Simulation summary

## rhombohedral BaBiO3 (space group R-3), -1% uniaxial strain along [0001]
r²SCAN results
mean atomic volume: 16.5 A^3/atom
expt.: unstrained BaBiO3 (R-3): volume 16.58 Å³/atom (diffraction)

## Sc₂Rh₅AuB₂ (space group P4/mbm)
r²SCAN results
Vzz at the Sc nucleus: -1.58 ×10²¹ V/m²
Sc-site field-gradient asymmetry parameter: 0.43
absolute value of the nuclear quadrupole coupling constant of scandium: 8.42 MHz
max. NQR freq. (Sc): 1.77 MHz
Vzz at the B nucleus: 0.56 ×10²¹ V/m²
B-site field-gradient asymmetry parameter: 0.74

## Y4RuAg (space group F-43m)
r²SCAN results
average Y Bader charge: 1.12 e
average Ru Bader charge: -2.81 e
average Ag Bader charge: -1.54 e

## Ba₄Sb₂F (space group I4/mmm)
r2SCAN+rVV10 results
R(450 nm): 35 %
R(550 nm): 37 %
R(633 nm): 29 %
R(650 nm): 27 %

## Pb₃Cu₂O₄ (space group P4₂/nnm), temperature: 300
Boltzmann equation in PET-MAD, on a structure that the potential relaxed and DFT didn't results
average lattice thermal conductivity at room temperature from the Boltzmann transport equation with a machine-learned potential: 1.25 W m-1 K-1
largest eigenvalue of the κl tensor at room temperature (MLIP + BTE): 1.25 W m-1 K-1
lowest directional lattice thermal conductivity at room temperature from the Boltzmann transport equation with a machine-learning interatomic potential: 1.24 W m-1 K-1
max-to-min anisotropy ratio of the phonon thermal conductivity at room temperature from BTE calculations with a machine-learned force field: 1.01
mean lattice contribution to the thermal conductivity at room temperature with all elements monoisotopic (Boltzmann equation, machine-learnt potential): 1.25 W m-1 K-1
average phonon linewidth-to-frequency ratio at room temperature from the Boltzmann transport equation with a machine-learned interatomic potential: 3.92 %

## AuCu₅Zn₂ (space group Pbam), point defect V_Cu⁰ (site 2 of 3), 32-atom cell, chemical potentials of the pure elements
BLYP results
remark: doubtful: it includes the strain energy of another functional's geometry
E_form: 0.37 eV

## C₃₀H₃₂N₆O₂ (space group P1̄)
r2SCAN+rVV10 results
density of states effective mass for electrons: 6.3 m_e
effective conduction band density of states (300 K): 3.9e+20 cm⁻³
E_CB2 − E_CB1: 0.30 eV
hole effective mass: 3.6 m_e
mh* (DOS): 3.4 m_e
Nv at room temperature: 1.6e+20 cm⁻³

## Ca2FeWO6 (space group P1)
r2SCAN+U results
hull distance: 26 meV/atom
mass per unit volume: 5.75 g/cm³

## Ti₅Sn₄ (space group P6₃/mcm), point defect V_Ti⁰ (7-fold site), supercell size: 36 atoms
optPBE-vdW results
electronic DOS in a window of about ±0.4 eV centered on the Fermi energy: 0.873 states/eV per atom

## K₄TlCe₃Se₈ (space group R3̄m)
r2SCAN+rVV10 results
N_6s(EF) of Tl in states/(eV·Tl atom): 0.80
N_6p(EF) of Tl in states/(eV·Tl atom): 0.014
N_5d(EF) of Ce in states/(eV·Ce atom): 0.11
N_4f(EF) of Ce in states/(eV·Ce atom): 4.58
N_4p(EF) of Se in states/(eV·Se atom): 0.15

## Sr2AlSiO6 (space group Fm-3m)
r²SCAN results
transport spin polarization (negative if minority spins dominate): 0.00 %
ωp,min over all directions: 2.49 eV
ħω_p (largest principal component): 2.49 eV
ρ × λ: 19.6 10⁻¹⁶ Ω m²
best-axis ρλ product: 19.6 10⁻¹⁶ Ω m²
resistivity times electron mean free path along the axis where the product is largest: 19.6 10⁻¹⁶ Ω m²

## spinel cadmium indium sulfide
r2SCANh results
cell length a: 10.889 Å
expt.: a = 10.797 Å (spinel)

## Ba₂CaGa₃Sn₄ (space group P4̄m2)
r²SCAN results
real dielectric function ε1(633 nm): -3.2
imaginary relative permittivity (2nk) at 633 nm: 21

## C₁₂H₁₄Cr₂N₂O₇ (space group P2₁)
r2SCAN+rVV10 results
carbon 2p occupation number per atom: 2.9
C 2p-band center vs. VBM (occupied states): -4.70 eV
oxygen 2p occupation number per atom: 4.7
O 2p-band center vs. VBM (occupied states): -1.78 eV

## NiCr2S4 (space group Fd-3m)
r²SCAN results
real dielectric function ε1(633 nm): 9.0
imaginary relative permittivity (2nk) at 633 nm: 5.5

## Hf2TiTe4 (space group C2/m)
r2SCAN+rVV10 results
D(EF) with spin-orbit interaction: 0.53 per eV per atom

## P6₃/mmc C(0001)/P4₂/mbc SeO₂(100)
r2SCAN+rVV10 results
smallest cross-interface atomic separation: 2.99 Å
interface dipole barrier: -0.286 eV

## BaCuVTe3 (space group Cmcm)
r2SCAN+rVV10 results
plasma energy ħω_p: 1.16 eV
root-mean-square Fermi velocity: 1.62 ×10⁵ m/s
figure of merit ρ0λ: 81.9 ×10⁻¹⁶ Ω m²
minimum plasma frequency: 0.65 eV
largest principal plasma frequency: 1.38 eV
ρλ product along the best axis: 54.8 ×10⁻¹⁶ Ω m²

## La₄W₅ReO₂₄ (space group P1)
HSE06 results
computed bandgap energy: 2.14 eV

## Cd₂In₂BiSbSe₂ (space group Pm), 1:1 superlattice
MS2 results
remark: doubtful: it includes the strain energy of another functional's geometry
formation energy from the elements: -0.25 eV per atom

## LiI (space group P63mc)
r2SCAN+rVV10 results
Pugh ratio (K/G): 3.17
P-wave velocity VP: 2.65 km/s
S-wave velocity VS: 1.25 km/s
mean sound speed: 1.40 km/s
Debye characteristic temperature: 132 K
glass limit of κ_lat: 0.28 W m-1 K-1
expt.: LiI (Fm-3m): longitudinal speed of sound 2.846 km/s (isotropic speed), Debye temperature 200.5 K (calorimetric, low-temperature heat capacity); LiI (NaCl structure, Fm-3m): transverse speed of sound 1.609 km/s (polycrystal, derived from elastic constants and density, VRH average)

## Y5S7 (space group C2/m)
r²SCAN results
cell length a: 12.85 Å
unit-cell edge length b: 3.810 Å
length of lattice vector c: 11.61 Å
mass per unit volume: 4.042 g/cm³
average distance from each atom to its closest neighbor: 2.716 Å
cell angle beta (conventional cell): 104.7 °
expt.: density 4.18 g/cm³ (X-ray)

## CrMnAl₂(110) (space group P4mm), 10.2 Å thick film
r2SCAN+rVV10 results
workfunction: 4.65 eV

## Hf₂MnCo₆ (space group Fmmm)
r²SCAN results
elastic stiffness C44: 86.2 GPa
elastic stiffness C55: 60.7 GPa
elastic stiffness C66: 93.6 GPa